We ran the study of adsorption in HSE06 (starting from r2SCAN's structures) on the (010) ZrNb2C3 surface (#71) and found that its hydrogen adsorption energy calculated with the HSE06 hybrid functional is 0.092 eV.

We ran r2SCAN+rVV10 on Pnma Co2Si(100) on top of R-3c TeO3(01-12) and found that its shortest film–substrate distance is 1.64 Å and its potential step due to the interface dipole is -3.45 eV.

When CuPdP2O7 (#15) is calculated with r2SCAN+U, the computed direct gap E_g^dir is 1.43 eV.

We ran r²SCAN on the (102) η′-Cu6Sn5 surface and found that its surface energy γ is 0.81 J/m².

We ran HSE06 on V_Au in AuInS (#14) and found that its trap level E_t − E_v (1+/1-) is 0.65 eV and its trap depth E_c − E_t (1+/1-) is 0.73 eV.

When H_i[0] in VFe2Ni (#123) (32 atoms per supercell) is calculated with r²SCAN (remark: doubtful), the D(E) averaged from about 0.4 eV below to about 0.4 eV above E_F is 0.539 states/eV per atom, the spin polarization near E_F is -83.76 %, the total spin magnetic moment of the cell is 21.56 Bohr magnetons and the largest atomic spin magnetic moment is 2.427 Bohr magnetons.

We ran r2SCAN+rVV10 on Pbca ZnSb(001) on Pnnm Bi2O2S(110) and found that its interface separation energy is 0.528 J/m², its shortest film–substrate distance is 1.95 Å and its potential step due to the interface dipole is 1.39 eV.

When MnC10O2N8H8 (P-1) is calculated with r2SCAN+rVV10, the net spin moment is 0.00 μ_B/atom.

We ran r²SCAN on InVO4-I and found that its electron–LO-phonon coupling constant α_e is 4.55, its binding energy of the electron polaron is 292 meV, its m*_pol (electron) is 12 m_e, its Fröhlich polaron coupling constant for holes is 4.43 and its polaron binding energy for holes is 286 meV.

We ran r²SCAN on NaYB12 (#225) and found that its reflectivity at 450 nm is 35 %, its reflectivity at 550 nm is 35 %, its reflectivity at 633 nm is 30 % and its reflectivity at 650 nm is 29 %.

We ran r²SCAN on BiAlOsO6 (#149) and found that its computed electronic band gap E_g with SOC included is 0.00 eV.

When CsBrO4 (#141) is calculated with AFQMC on cohesion (against r2SCAN+rVV10), the AFQMC correction to E_coh is -0.11 eV per atom.

We ran r²SCAN on BaPr2MnS5 (I4/mcm) and found that its magnitude of the Mn quadrupole coupling constant is 28.7 MHz and its maximum manganese nuclear quadrupole resonance (NQR) frequency is 8.61 MHz.

Experimentally, AmO2 (Fm-3m) has a formation enthalpy of -932.3 kJ/mol (298 K, solution calorimetry). When AmO2 (#225) is calculated with GGA-PBEsol, the ΔH_f is -3.15 eV per atom.

When Al5O8 (#186) is calculated with r²SCAN, the theoretical density is 3.67 g/cc.

We ran r2SCAN+U on a chemically disordered alloy of In1.5V0.5O3 (#167) and found that its alloy mixing energy E_mix is 33.2 meV atom⁻¹, its regular-solution coefficient of the mixing energy is 0.443 eV per shared site, its net magnetic spin moment μ_spin is 0.00 μ_B/atom, its theoretical density is 6.74 g/cc and its excess volume relative to Vegard's law is 0.4 %.

We ran HSE06+D3(BJ) on HfSnS4 (#12) (remark: without LO-TO splitting) and found that its top zone-centre optical mode is 350 cm^-1.

We ran GW (G0W0@r2SCAN) on Ga8As7Sb (#121) and found that its computed bandgap is 1.33 eV.

When Sc4RuPd2Zn (R-3m) is calculated with HSE06, the D(E) averaged from about 0.2 eV below to about 0.2 eV above E_F is 0.437 states/eV per atom, the G_VRH is 50.57 GPa, the aggregate Young's modulus Y (VRH) is 131.7 GPa, the c11 is 179.2 GPa, the c12 is 84.06 GPa and the c13 is 75.65 GPa.

We ran r2SCAN+rVV10 on LuGeTe3 (#162) and found that its zz component of the Lu electric-field-gradient tensor in its principal axis system is -4.93 ×10²¹ V/m², its Lu quadrupolar asymmetry parameter η_Q is 0.00, its magnitude of the Lu quadrupole coupling constant is 416 MHz, its maximum lutetium nuclear quadrupole resonance (NQR) frequency is 89.1 MHz, its zz component of the Ge electric-field-gradient tensor in its principal axis system is -4.87 ×10²¹ V/m² and its Ge quadrupolar asymmetry parameter η_Q is 0.00.

When a 2D form of PtS2 (#166) (3 ML) is calculated with TASK, the surface ionization potential (IP) is 6.02 eV.

We ran r2SCAN+rVV10 with HSE06 band edges on Br_S in CsCuS4 (#19) (4a (0.18, 0.9, 0.1), allowed μ_i giving the lowest defect ΔH_f) and found that its formation energy for E_F in the middle of the band gap is 1.14 eV.

We ran r2SCAN+D3(BJ)-ATM on RbZnInBr6 (P312) (remark: without LO-TO splitting) and found that its top zone-centre optical mode is 198 cm^-1.

When AuGe4 (Ccce) is calculated with r²SCAN (remark: doubtful: the k-mesh, or the interpolation on it, may be too coarse), the D(E) averaged from about 0.2 eV below to about 0.2 eV above E_F is 0.399 states/eV per atom.